Calculations on Nd3Gd(BO3)4 [Pm, monoclinic] with PBEsol, quasi-harmonic to first order, at constant pressure, with the electrons' part, if any yield a molar heat capacity Cp at room temperature using the PBEsol functional of 346 J/(mol K).
Calculations on Ta3B2 [P4/mbm, tetragonal] with PBEsol, quasi-harmonic to first order, at constant pressure yield a molar heat capacity Cp at room temperature using the PBEsol functional of 102.0 J/(mol K).
With PBEsol, quasi-harmonic to first order, at constant pressure, with the electrons' part, if any, we obtain for Pd3TlH [Pm-3m] a molar heat capacity Cp at room temperature using the PBEsol functional of 119.0 J/(mol K).
Calculations on NaLa3S4 [Pm-3m, cubic] with PBEsol, quasi-harmonic to first order, at constant pressure, with the electrons' part, if any yield a molar heat capacity Cp at room temperature using the PBEsol functional of 191.2 J/(mol K).
Calculations on orthorhombic TiNiSi [Pnma, orthorhombic] with PBEsol, quasi-harmonic to first order, at constant pressure, with the electrons' part, if any yield a molar heat capacity Cp at room temperature using the PBEsol functional of 66.3 J/(mol K).
Calculations on Ca3ErGa2 [Pmc21, orthorhombic] with PBEsol, quasi-harmonic to first order, at constant pressure, with the electrons' part, if any yield a molar heat capacity Cp at room temperature using the PBEsol functional of 149.4 J/(mol K).
In the lab, TaB (CrB type, Cmcm) shows a heat capacity of 47.34 J/(mol K). With PBEsol, quasi-harmonic to first order, at constant pressure, we obtain for TaB [I41/amd, tetragonal] a molar heat capacity Cp at room temperature using the PBEsol functional of 38.2 J/(mol K).
Calculations on BeAlB [F-43m] with PBEsol, quasi-harmonic to first order, at constant pressure yield a molar heat capacity Cp at room temperature using the PBEsol functional of 51.0 J/(mol K).
With PBEsol, quasi-harmonic to first order, at constant pressure, with the electrons' part, if any, we obtain for Al4Si9P3 [P-4m2, tetragonal] a molar heat capacity Cp at room temperature using the PBEsol functional of 330 J/(mol K).
As measured, RbCl (Fm-3m) has a heat capacity of 51.6 J/(mol K) (rock salt, 298 K). Calculations on rock-salt RbCl [Fm-3m, cubic] with PBEsol, quasi-harmonic to first order, at constant pressure yield a molar heat capacity Cp at room temperature using the PBEsol functional of 51.8 J/(mol K).
Calculations on YBO3 [R-3c, rhombohedral] with PBEsol, quasi-harmonic to first order, at constant pressure, with the electrons' part, if any yield a molar heat capacity Cp at room temperature using the PBEsol functional of 83.0 J/(mol K).
Experimentally, BeO (alpha, P63mc) has a heat capacity of 25.8 J/(mol K) (300 K). With PBEsol, quasi-harmonic to first order, at constant pressure, we obtain for beta-BeO a molar heat capacity Cp at room temperature using the PBEsol functional of 26.8 J/(mol K).
Calculations on Zr2BN [Cmcm, orthorhombic] with PBEsol, quasi-harmonic to first order, at constant pressure yield a molar heat capacity Cp at room temperature using the PBEsol functional of 77.6 J/(mol K).
With PBEsol, quasi-harmonic to first order, at constant pressure, with the electrons' part, if any, we obtain for MoNiB2 [Pnma, orthorhombic] a molar heat capacity Cp at room temperature using the PBEsol functional of 74.4 J/(mol K).
In the lab, LuPO4 (I41/amd) shows a heat capacity of 99.72 J/(mol K) (298.15 K, fit to adiabatic and drop calorimetry). Calculations on LuPO4 [Cmcm] with PBEsol, quasi-harmonic to first order, at constant pressure yield a molar heat capacity Cp at room temperature using the PBEsol functional of 102.0 J/(mol K).
Calculations on ThB6 [Pm-3m] with PBEsol, quasi-harmonic to first order, at constant pressure, with the electrons' part, if any yield a molar heat capacity Cp at room temperature using the PBEsol functional of 99.4 J/(mol K).
Calculations on ZrOsSb [F-43m, cubic] with PBEsol, quasi-harmonic to first order, at constant pressure yield a molar heat capacity Cp at room temperature using the PBEsol functional of 75.3 J/(mol K).
With PBEsol, quasi-harmonic to first order, at constant pressure, with the electrons' part, if any, we obtain for YbAg5 [P63mc] a molar heat capacity Cp at room temperature using the PBEsol functional of 154.8 J/(mol K).
With PBEsol, quasi-harmonic to first order, at constant pressure, with the electrons' part, if any, we obtain for Pa3P4 [I-43d, cubic] a molar heat capacity Cp at room temperature using the PBEsol functional of 168.0 J/(mol K).
Calculations on Hf5Si3N [P63/mcm, hexagonal] with PBEsol, quasi-harmonic to first order, at constant pressure, with the electrons' part, if any yield a molar heat capacity Cp at room temperature using the PBEsol functional of 203.4 J/(mol K).
Calculations on Zr5ZnSb3 [P63/mcm, hexagonal] with PBEsol, quasi-harmonic to first order, at constant pressure, with the electrons' part, if any yield a molar heat capacity Cp at room temperature using the PBEsol functional of 219.6 J/(mol K).
Calculations on Sc2HfSnB [P4/mmm, tetragonal] with PBEsol, quasi-harmonic to first order, at constant pressure, with the electrons' part, if any yield a molar heat capacity Cp at room temperature using the PBEsol functional of 111.0 J/(mol K).
Calculations on fluorite-type NbH2 with PBEsol, quasi-harmonic to first order, at constant pressure yield a molar heat capacity Cp at room temperature using the PBEsol functional of 29.4 J/(mol K).
Calculations on NdOs2B2 [Fddd, orthorhombic] with PBEsol, quasi-harmonic to first order, at constant pressure yield a molar heat capacity Cp at room temperature using the PBEsol functional of 102.5 J/(mol K).